Task: estimate the r²SCAN result for Lu2Mn3Si5 (space group P4/mnc).
Answer: crystal density 7.33 g/cm3, decomposition energy ΔE_d (compound minus competing phases) -18 meV per atom, cohesive energy per atom 4.73 eV/atom and density of states at the Fermi level 0.44 per eV per atom

Q: What does r²SCAN give for Y3Mg3Co4 (space group Amm2)?
A: The cell volume per atom is 20 Å³ per atom.

Task: estimate the r²SCAN result for TeO2F2 (space group R-3c).
Answer: crystal density 5.38 g/cm3, decomposition energy ΔE_d (compound minus competing phases) 11 meV per atom and cohesive energy per atom 3.45 eV/atom

Q: What does r²SCAN+rVV10 give for K2LiTlCl6 (space group Fm-3m)?
A: The calculated band-gap energy is 2.1 eV.

Q: What does vdW-DF3-opt2 give for CdBe3Te4 (space group I-42m)?
A: The enthalpy of formation is -0.3 eV/atom.

Task: estimate the GGA-PBEsol result for rock-salt YS (space group Fm-3m).
Answer: bulk elastic modulus 104 GPa
As measured, it has a bulk modulus of 93 GPa (powder, high-pressure energy-dispersive XRD).

Task: estimate the MACE-MPA-0 (machine-learned potential) result for MnFe2Pd3Ni6 (space group Pmm2).
Answer: lowest zone-center optical phonon frequency (negative if imaginary) 91.33 cm^-1

Q: What does a learned potential, quasi-harmonic to first order, on a structure that the potential relaxed and DFT didn't give for LaTc2BeSi2 (space group P4/mmm)?
A: The α_L (directional avg., 300 K, ML potential) is 7.4 10⁻⁶/K, the linear thermal expansivity α averaged over 300–1000 K with a machine-learned force field is 8.1 10⁻⁶/K, the Grüneisen parameter γ at 300 K (MLIP) is 1.43, the α_V K_T (300 K, ML potential) is 3.02 MPa/K, the lattice thermal expansion coefficient (1/a)(da/dT) at 300 K with an ML potential is 5.6 10⁻⁶/K and the b-axis CTE at 300 K (ML potential) is 5.6 10⁻⁶/K.

Task: estimate the r²SCAN+D4 result for ThPt2 (space group I4/mmm).
Answer: crystal density 16.50 g/cm3, decomposition energy ΔE_d (compound minus competing phases) -61 meV per atom and density of states at the Fermi level 0.29 per eV per atom

Q: What does r²SCAN+rVV10 give for RbS2 (space group C2)?
A: The crystal density is 2.80 g/cm3 and the cohesive energy per atom is 3.12 eV/atom.

Task: estimate the r²SCAN linear response, Monte Carlo result for Pb2VTcO6 (space group P4/mbm).
Answer: antiferromagnetic ordering temperature T_N from linear-response exchange parameters 557 K

Q: What does a constant relaxation time in r²SCAN with spin-orbit coupling give for CaAuSb (space group F-43m) (temperature: 300)?
A: The undoped Seebeck coefficient at 300 K is -48 μV K⁻¹.